Calculated properties

[GGA-PBEsol] Mn2Au (#139): electrical resistivity at 300 K = 17.0 micro-ohm cm; vs observed: resistivity 16 μΩ cm (tetragonal I4/mmm, single crystal, in the basal plane, 300 K, four-point resistivity)
[GGA-PBE] K6Yb3P5S20 (C2/c): mean atomic volume = 29.8 Å³/atom
[r²SCAN] Na2Ba2B10O17(OH)2 (C2), at 600 K: lattice component of thermal conductivity (κl) = 1.6 W/(m K), lattice thermal conductivity κ_pure of isotopically pure material = 1.6 W/(m K), lattice thermal conductivity κL for 100 nm grains = 1.6 W/(m K), lattice thermal diffusivity αL = 0.51 mm²/s, heat capacity at constant volume (Cv) = 3.22 MJ/(m³ K), heat-capacity-weighted anharmonic phonon linewidth as a percentage of frequency = 6.4
[r2SCAN+rVV10] Pb2LaUS6 (#146): convex hull distance ΔE_hull = 86 meV/atom, cohesive energy per atom = 4.88 eV/atom, theoretical density = 5.85 g/cm3, SOC-corrected formation energy = -1.348 eV/atom